Computed values

We ran r²SCAN+U on LuTiO3 (Cc) and found that its volume is 12.2 A^3/atom.

We ran GGA-PBEsol on AgBr<sub>3</sub>INa<sub>3</sub> (Cm, no. 8) and found that its volume is 34.9 A^3/atom.

We ran r²SCAN on BaF<sub>6</sub>Zr (Fm-3m, no. 225) (-0.75% biaxial strain in the (110) plane) and found that its volume is 24.3 A^3/atom. In the lab, unstrained BaF6Zr (Cmme) shows a volume of 15.02 Å³/atom (293 K, diffraction).

We ran r²SCAN on Ir2GaAl3 (Pmc21) and found that its volume is 14.8 A^3/atom.

We ran r²SCAN on Cu<sub>2</sub>Mg<sub>8</sub>Ni (C2/m, no. 12) and found that its volume is 18.1 A^3/atom.

When C<sub>2</sub>Cs<sub>2</sub>O<sub>4</sub> (P2<sub>1</sub>/c, no. 14) is calculated with r²SCAN, the volume is 19.4 A^3/atom. Experiment gives it a volume of 19.46 Å³/atom (diffraction).

We ran r²SCAN+rVV10 on BrFRb<sub>2</sub> (P4/nmm, no. 129) and found that its volume is 31.6 A^3/atom.

We ran r²SCAN+rVV10 on Au (Fm-3m) (-1.5% biaxial strain in the (111) plane) and found that its volume is 17.2 A^3/atom. When unstrained Au (Fm-3m) is measured, the volume is 16.88 Å³/atom (293 K, diffraction).

When C<sub>15</sub>H<sub>8</sub>O<sub>4</sub> (P-1, no. 2) is calculated with r²SCAN+rVV10, the volume is 9.6 A^3/atom.

We ran r²SCAN on AsBa (P6<sub>3</sub>/mmc, no. 194) and found that its volume is 35.6 A^3/atom.

When Al3MoRu2 (P4/mmm) is calculated with SevenNet-0 (machine-learned potential), the volume is 14.2 A^3/atom.

We ran GGA-PBEsol on Rb2InBiI6 (R3) (at 4 GPa) and found that its volume is 36.7 A^3/atom.